composition & method & cell volume [Å³] \\
\hline
C19H17NO3 (P-1, 80 atoms per cell, 296 K, diffraction) & experiment & 770.3 \\
LaOs4As12 (Im-3, Z = 2) & experiment & 623.6 \\
Ca2Al2SiO7 (gehlenite, P-421m, 24 atoms per cell) & experiment & 301.6 \\
NaVSi2O6 (C2/c, Z = 4, 296 K, diffraction) & experiment & 426.7 \\
Na4Zr2Ge3O12 (R-3, hexagonal axes, Z = 6, diffraction) & experiment & 1735 \\
CHON2 (P41212, Z = 16, 102 K, diffraction) & experiment & 880.8 \\
Ti2AlN (H phase, P63/mmc, 8 atoms per cell, 373 K) & experiment & 105.4 \\
CaCO3 (hexagonal axes, R-3c, hexagonal axes, 30 atoms per cell, powder, phase in biochar gasified at 700 C, XRD Rietveld refinement) & experiment & 368.4 \\
Lu3Rh2In4 (P-6, 9 atoms per cell, Guinier powder XRD) & experiment & 191.4 \\
TlSbO3 (2Hb, P6322, Z = 4) & experiment & 348 \\
GaPO4 (α-quartz homeotype, P3121, 18 atoms per cell, single crystal, 298 K) & experiment & 229.8 \\
CuAs2O4 (trippkeite, P42/mbc, 28 atoms per cell, single crystal, X-ray diffraction) & experiment & 411 \\
H7C4N3O (P21/c, 60 atoms per cell, 150 K, diffraction) & experiment & 536.7 \\
EuCo2P2 (ThCr2Si2-type tetragonal, I4/mmm, Z = 2, 300 K, powder XRD) & experiment & 160.3 \\
SiC (10H, P3m1, Z = 10) & experiment & 206.9 \\
C5H3ClNO2 (P-1, 24 atoms per cell, 150 K, diffraction) & experiment & 285.6 \\
Yb5S(SiO4)3 (hexagonal, P63/m, 42 atoms per cell, single crystal) & experiment & 531 \\
C8H7N3O2 (P-1, Z = 2, 298 K, diffraction) & experiment & 404.8 \\
VC (fcc, Fm-3m, Z = 4) & experiment & 73.56 \\
SrZrO3 (Pnma, Z = 4, diffraction) & experiment & 275.8 \\
ZnS (2H, P63mc, Z = 2) & experiment & 78.89 \\
NdTe (Fm-3m, 8 atoms per cell, diffraction) & experiment & 250 \\
Zr(FeGe)6 (P6/mmm, 13 atoms per cell, powder X-ray diffraction) & experiment & 179 \\
LaB2C2 (P4/mbm, Z = 2, diffraction) & experiment & 115.5 \\